monoclinic Cu2Lu2S3Se3Sr2 (Cm) | PET-MAD-S 1.6 (machine-learned potential) | mean atomic volume: 22.4 Å^3/atom
monoclinic S2Sc4SeSi (P2/m) | r²SCAN | mean atomic volume: 19.1 Å^3/atom
orthorhombic Hg6Mg2Sr (Immm), +1.2% biaxial strain in the (001) plane | HSE | mean atomic volume: 25.7 Å^3/atom
monoclinic Pt2Zn2Zr (P21/m) | r²SCAN | mean atomic volume: 15.8 Å^3/atom
monoclinic I4RbSc (C2/c) | r2SCAN+rVV10 | mean atomic volume: 51.4 Å^3/atom
trigonal Ac3Fe2O9Zn (P-3m1) | r2SCAN+U | mean atomic volume: 12.5 Å^3/atom
tetragonal Ag2Pd5V (I4/mmm) | r²SCAN | mean atomic volume: 15.3 Å^3/atom
LaMnGaO5 (Pbam) | r2SCAN+U | mean atomic volume: 11.9 Å^3/atom
hexagonal FeH6NiPa (P-6m2) | r²SCAN | mean atomic volume: 7.5 Å^3/atom
triclinic C16H12Br2CuN4 (P-1) | r2SCAN+rVV10 | mean atomic volume: 10.8 Å^3/atom
Ta4Rh9Pt7 (P4/mmm) | r²SCAN | mean atomic volume: 14.8 Å^3/atom
triclinic Br10La6Tc (P-1) | r2SCAN+rVV10 | mean atomic volume: 35.3 Å^3/atom
hexagonal Co3Si (P63/mmc), -3% uniaxial strain along [1-100] | MACE-MPA-0 (machine-learned potential) | mean atomic volume: 10.6 Å^3/atom
triclinic C13H18BrNO2S (P-1) | r2SCAN+rVV10 | mean atomic volume: 9.3 Å^3/atom
orthorhombic AsBaBiPt (Cmcm) | r2SCAN+rVV10 | mean atomic volume: 26.9 Å^3/atom
Hf2NiGa (P4/mmm) | HSE | mean atomic volume: 17.0 Å^3/atom
orthorhombic AsCdNSi (I212121) | PET-OMat-S (machine-learned potential) | mean atomic volume: 18.2 Å^3/atom
SbSBr (Pnma) | LAK | mean atomic volume: 29.2 Å^3/atom; vs measured: volume 26.01 Å³/atom (diffraction)
cubic InPd2Ti (Fm-3m) | r²SCAN | mean atomic volume: 16.4 Å^3/atom
orthorhombic Ni2Pr2Sn (Immm) | r²SCAN | mean atomic volume: 21.8 Å^3/atom
hexagonal AuSi (P63/mmc) | HISS+SOC | mean atomic volume: 17.5 Å^3/atom
Li2MoTe3 (Pc) | r²SCAN | mean atomic volume: 25.6 Å^3/atom
orthorhombic iron diarsenide (Pnnm) | SevenNet-0 (machine-learned potential) | mean atomic volume: 15.3 Å^3/atom; vs measured: volume 15.24 Å³/atom (diffraction)
cubic Ba2CuMg6Zn (Fm-3m) | r²SCAN | mean atomic volume: 27.8 Å^3/atom
Cs2NiBr5 (P4/mmm) | GGA-PBEsol | mean atomic volume: 35.1 Å^3/atom
InGaSSe (Pmn21), -2% biaxial strain in the (001) plane | r²SCAN | mean atomic volume: 23.6 Å^3/atom
trigonal Al3PdRh2 (P-3m1) | TM | mean atomic volume: 13.5 Å^3/atom
monoclinic MnNiP4 (P2/m) | r²SCAN | mean atomic volume: 13.1 Å^3/atom
monoclinic Cs2N6O18Th (P21/c) | r²SCAN | mean atomic volume: 15.0 Å^3/atom; vs measured: volume 14.50 Å³/atom (123 K, diffraction)
tetragonal Al14W (P42/mnm) | r²SCAN | mean atomic volume: 16.0 Å^3/atom
monoclinic SSc4Se3Te2 (C2), -2% biaxial strain in the (010) plane | HSE | mean atomic volume: 25.9 Å^3/atom
Ru2NiPtO8 (Immm) | PET-OMat-S (machine-learned potential) | mean atomic volume: 10.8 Å^3/atom